Calculated properties

Crystal & Space group & System & measured & Theory & Remark & Result \\
\hline
cubic Li2ZnSn & Fm-3m & - & - & DFT-r2SCAN & - & CIE L* 91; a* value -2; CIE b* 0.00; CIELAB chroma C* 2 \\
orthorhombic CuHg2AlTe4 & Pmn2_1 & n-type carriers & - & r2SCAN with spin–orbit coupling & The undoped crystal's own electrons and holes change the coefficient by 10 μV/K or more up to 10¹⁸ per cm³ at 900 K, and the second set's often at heavier doping and lower temperature too. Those values hang on the gap, and on giving electrons and holes the same relaxation time. r2SCAN usually makes a gap too narrow. HSE06 gives these bands a gap of 0.80 eV & Seebeck coefficient S at T = 300 K and doping concentration 1e+19 cm⁻³ -49 μV K⁻¹; Seebeck coefficient S at T = 300 K and doping concentration 1e+20 cm⁻³ -62 μV K⁻¹ \\
orthorhombic ScAg2Zn6 & Immm & - & - & DFT-r2SCAN & - & NN Zn–Zn separation 2.53 Å; nearest-neighbour bond length d(Ag–Zn) 2.69 Å; nearest-neighbour bond length d(Sc–Zn) 2.85 Å \\
orthorhombic Zr2ZnN & Cmcm & - & - & DFT-HSE06 & - & calculated bandgap 0.00 eV \\
orthorhombic Ca3GaAs3 & Pnma & - & - & DFT-r2SCAN & - & stiffness matrix element C44 35.1 GPa; stiffness matrix element C55 33.6 GPa; stiffness matrix element C66 33.1 GPa \\
Zr2Ge & I4/mmm & - & - & DFT-PBEsol & - & average volume per atom 19.4 Å³/atom \\
Heusler Pd2TiSn & - & - & - & DFT-PBEsol & - & average volume per atom 16.2 Å³/atom \\
monoclinic KBiP4O12 & P2_1/c & - & volume 13.50 Å³/atom (diffraction) & DFT-r2SCAN & - & average volume per atom 13.7 Å³/atom \\
TaW3S2Se6 & Pm & - & - & DFT-HSE06 & - & DOS within ~0.4 eV of EF 0.183 states/eV per atom \\
trigonal Ti6Y2N & P-3m1 & - & - & DFT-HSE06 & - & minimum optical phonon frequency ω_min at the Γ point (imaginary modes negative) 100.4 cm^-1 \\
V2AlC MAX phase & P6_3/mmc & isolated W solute atom & - & DFT-r2SCAN & it replaces V & ΔH_sol at saturation 0.21 eV; volume change of the host lattice 2.2 Å³ per solute atom \\
double perovskite Ba2LuRuO6 & - & - & - & DFT-r2SCAN & - & stiffness matrix element C11 309 GPa; stiffness matrix element C12 76.8 GPa; stiffness matrix element C44 79.0 GPa \\
tetragonal ordered Ta1.5Nb0.5Mo & I4/mmm & ordered, space group I4/mmm, 56% unlike pairs & - & DFT-r2SCAN & - & average volume per atom 17.1 Å³/atom \\
triclinic HgV2(P2O7)2 & P-1 & - & - & r2SCAN+U & - & stiffness matrix element C24 27.9 GPa; stiffness matrix element C25 23.4 GPa; stiffness matrix element C26 -5.9 GPa; stiffness matrix element C34 12.1 GPa; stiffness matrix element C35 -0.2 GPa; stiffness matrix element C36 -21.5 GPa \\
BaCa(CO3)2 & P321 & - & - & DFT-r2SCAN & - & static εr 7.6 \\
ThMn12-type TiBe12 & - & - & - & BLYP & - & magnetic moment per atom 0.00 μ_B/atom \\